{"formula": "CsGdZnTe3 (Cmcm, 24 atoms per cell, 153 K, X-ray diffraction)", "source": "measured", "volume of the conventional unit cell [Å³]": 863.5}
{"formula": "YbMgNi4 (F-43m, Z = 4, polycrystal)", "source": "measured", "volume of the conventional unit cell [Å³]": 344.6}